First-principles data

compound, space group, method, result, experiment
U2ZrS5, "Pnma, No. 62", r²SCAN, vibrational entropy (50 K) 28.0 J/(mol K); vibrational entropy (100 K) 84.0 J/(mol K); vibrational entropy (200 K) 182.4 J/(mol K); vibrational entropy (298 K) 252.8 J/(mol K); vibrational entropy (600 K) 386.4 J/(mol K); vibrational entropy (1000 K) 487.2 J/(mol K), -
Co3AgCu3, "Cm, No. 8", PBEsol+DMFT, electronic heat capacity coefficient γ 66.157 mJ/(mol K²), -
Sc2Pt12Ge7, "P-6, No. 174", r²SCAN, energy above hull 106 meV/atom; cohesive energy 5.53 eV/atom; states at Fermi level 0.26 per eV per atom; unenhanced Sommerfeld coefficient 12.6 mJ/(mol K²); density 14.16 g/cm³; formation energy with spin-orbit coupling -0.569 eV/atom, -
ordered MgSe0.5S0.5, "P-4m2, No. 115", "r²SCAN, harmonic, at constant volume", harmonic heat capacity at 298 K by r2SCAN 44.8 J/(mol K), -
LaNiIrAl5, Imm2, r²SCAN, energy above hull 36 meV/atom; cohesive energy 4.96 eV/atom; states at Fermi level 0.31 per eV per atom; unenhanced Sommerfeld coefficient 5.92 mJ/(mol K²); density 6.12 g/cm³; formation energy with spin-orbit coupling -0.746 eV/atom, -
Nb4ZnAlN2, "P-6m2, No. 187", PBEsol+DMFT, electronic heat capacity coefficient γ 16.680 mJ/(mol K²), -
Y2Mo2O7, I41/a, r²SCAN+U, volume at 300 K 12.56 Å³/atom; density at 300 K 5.79 g/cm³; static bulk modulus 195 GPa; bulk modulus at 0 K 190 GPa; bulk modulus at 300 K 187 GPa; heat capacity at constant pressure at 300 K 219 J/(mol K), Y2Mo2O7 (Fd-3m): volume = 12.17 Å³/atom (diffraction)
Ta3Sb2S6, "P63/mcm, No. 193", r²SCAN, energy above hull 22 meV/atom; cohesive energy 5.20 eV/atom; states at Fermi level 0.32 per eV per atom; unenhanced Sommerfeld coefficient 8.2 mJ/(mol K²); density 6.69 g/cm³; formation energy with spin-orbit coupling -0.958 eV/atom, -
Pa2RhC2, "I4/mmm, No. 139", r²SCAN, energy above hull 0.0 meV/atom; cohesive energy 7.39 eV/atom; states at Fermi level 0.52 per eV per atom; unenhanced Sommerfeld coefficient 6.10 mJ/(mol K²); density 12.36 g/cm³; formation energy with spin-orbit coupling -0.748 eV/atom, -
ScSn2NbO6, "Amm2, No. 38", r²SCAN, lowest optical phonon at the zone centre (negative if imaginary) 67.86 cm⁻¹; mean linear thermal expansion coefficient at 300 K 5.599 10⁻⁶/K; mean Grüneisen parameter at 300 K 0.651; heat capacity at constant pressure at 300 K 202.0 J/(mol K); entropy at 298.15 K 233.1 J/(mol K), -
KZnAs, "P-6m2, No. 187", r²SCAN+rVV10, isochoric heat capacity (50 K) 29.7 J/(mol K); isochoric heat capacity (100 K) 54.0 J/(mol K); isochoric heat capacity (200 K) 68.1 J/(mol K); isochoric heat capacity (298 K) 71.7 J/(mol K); isochoric heat capacity (600 K) 74.1 J/(mol K); isochoric heat capacity (1000 K) 74.4 J/(mol K), -
La3Ga5SiO14, P3, "a learned potential, harmonic, on a structure that the potential relaxed and DFT didn't", ratio of the lowest phonon gap's upper edge to its lower (1 if there is no gap) by a learned potential 1.04; zero-point energy by a learned potential 70.1 meV per atom; vibrational entropy at 298 K by a learned potential 465 J/(mol K), -